Calculated properties

Task: estimate the DFT-r2SCAN result for Pt4Ca2Ge3P in P-4m2, No. 115.
Answer: plasma frequency 4.61 eV, rms Fermi velocity 5.89 ×10⁵ m/s, resistivity times mean free path 14.5 ×10⁻¹⁶ Ω m², lowest plasma frequency 2.13 eV, highest plasma frequency 5.44 eV and resistivity times mean free path along best axis 10.3 ×10⁻¹⁶ Ω m²

Task: estimate the DFT-r2SCAN result for Mn2YbGe2 in I4/mmm, No. 139.
Answer: formation energy -0.55 eV/atom

Q: What does DFT-r2SCAN give for Al4Ni2Ca in Pnma, No. 62?
A: The field gradient Vzz (Ca) is 1.90 ×10²¹ V/m², the field gradient's asymmetry (Ca) is 0.62, the quadrupole coupling size (Ca) is 1.87 MHz and the highest NQR line (Ca) is 0.385 MHz.

Q: What does DFT-r2SCAN give for Nb3Mo2Ru in Cmmm?
A: The permittivity at 633 nm (ε1) is -6.7 and the permittivity at 633 nm (ε2) is 34.

Task: estimate the r2SCAN+rVV10 result for O2Bi2F6 in Cmce, No. 64.
Answer: energy above hull 107 meV/atom, cohesive energy 3.65 eV/atom, density 6.20 g/cm³ and formation energy with spin-orbit coupling -1.934 eV/atom

Task: estimate the DFT-HSE06 result for CaMg14FeO16 in Pmmm.
Answer: electronic permittivity 3.14, refractive index 1.77, birefringence 0.016, reflectance below the gap 0.077 and electronic polarisability 30.8 Å³ per formula unit

Q: What does DFT-r2SCAN give for ZnRuCoY2 in Imm2, No. 44?
A: The plasma frequency is 3.20 eV, the rms Fermi velocity is 3.37 ×10⁵ m/s, the resistivity times mean free path is 18.0 ×10⁻¹⁶ Ω m², the lowest plasma frequency is 2.36 eV, the highest plasma frequency is 3.78 eV and the resistivity times mean free path along best axis is 13.2 ×10⁻¹⁶ Ω m².

Q: What does r2SCAN+rVV10 give for Bi2AlY6 in P-62m, No. 189?
A: The states at the Fermi level is 0.70 per eV per atom.

Q: What does DFT-r2SCAN give for NiLa3Si3 in Imm2, No. 44?
A: The mean energy of a set of vacancies is 1.38 eV.

Q: What does DFT-r2SCAN give for NiDyGe2 in Immm, No. 71?
A: The mean Bader basin volume (Dy) is 16.2 Å³, the mean Bader basin volume (Ni) is 14.4 Å³ and the mean Bader basin volume (Ge) is 19.4 Å³.

Task: estimate the DFT-r2SCAN result for InIr2La2 in Immm, No. 71.
Answer: absorption of a small sphere in water (400 to 700 nm) 13 μm²/μm³ and absorption of a small sphere in water (700 to 1350 nm) 6.1 μm²/μm³

Q: What does DFT-r2SCAN give for Mo3VGaS8 in R3m, No. 160?
A: The mean Bader basin volume (Ga) is 12.6 Å³, the mean Bader basin volume (V) is 9.3 Å³, the mean Bader basin volume (Mo) is 12.8 Å³ and the mean Bader basin volume (S) is 21.6 Å³.

Q: What does DFT-r2SCAN give for Sc3Ca2S6 in C2/m, No. 12?
A: The colour CIELAB (L*) is 48, the colour CIELAB (a*) is -1, the colour CIELAB (b*) is -9 and the colour CIELAB (C*) is 9.

Task: estimate the r2SCAN+rVV10 result for NbTa2S6 in C2/m, No. 12.
Answer: states at Fermi level with spin-orbit coupling 0.39 per eV per atom and cohesive energy with spin-orbit coupling 5.72 eV/atom

Q: What does r2SCAN+rVV10 give for CsBe2NpCl8 in R-3?
A: The sizes of spin moments (with spin-orbit coupling, Np) is 3.57 μB and the net spin moment (with spin-orbit coupling) is 3.88 μB per formula unit.

Q: What does r2SCAN+rVV10 give for the ZrC(100)/NbP(001) interface?
A: The shortest distance across is 2.14 Å.

Q: What does r2SCAN+rVV10 with HSE06 band edges give for Ba2TiSi2O8(100) deposited on c-BN(111)B?
A: The valence offset (film less substrate) is -3.49 eV and the conduction offset (film less substrate) is -3.42 eV.

Q: What does r2SCAN+rVV10 give for CaSb2F12 in C2?
A: The electron mass within layers is 0.87 m_e, the electron density of states mass is 0.83 m_e, the effective density of conduction states at 300 K is 1.9e+19 per cm³, the distance to the next conduction band is 0.74 eV, the hole mass is 16 m_e and the hole mass within layers is 10 m_e.

Task: estimate the G0W0 from r2SCAN, before the exciton result for Sn3BaO4 in P-62c, No. 190.
Answer: calculated band gap by G0W0, before the exciton 3.11 eV

Q: What does vdW-DF3-opt2 give for Cu2PbO2 in C2/c, No. 15?
A: The calculated band gap is 0.60 eV.
As measured, Cu2PbO2 (C2/c) has a band gap of 1.7 eV (powder, optical measurement).

Task: estimate the PET-OMat-S (machine-learned potential) result for Pt-site Ni (14-fold site) in Pt3Sc2Ca in P4/mmm, No. 123 (1-in-12 replacement).
Answer: substitution energy 1.44 eV

Q: What does r2SCAN+U give for FeY3O6 in Cmc21, No. 36?
A: The shear modulus is 65.9 GPa, the Young's modulus is 172 GPa, the Poisson ratio is 0.31, the density is 5.22 g/cm³, the hydrostatic bulk modulus is 147 GPa and the universal anisotropy index is 0.48.

Task: estimate the r2SCAN+rVV10 result for NaBNH5 in Pbca, No. 61.
Answer: volume 8.8 Å³/atom
Experiment gives NaBNH5 (Pbca) a volume of 9.50 Å³/atom (173 K, diffraction).

Q: What does r2SCAN+D3(BJ) give for W2MoN6 in C222, No. 21 (1.5 GPa) (remark: doubtful)?
A: The mean electronic relative permittivity is 9.967 and the long-wavelength refractive index (mean over directions) is 3.157.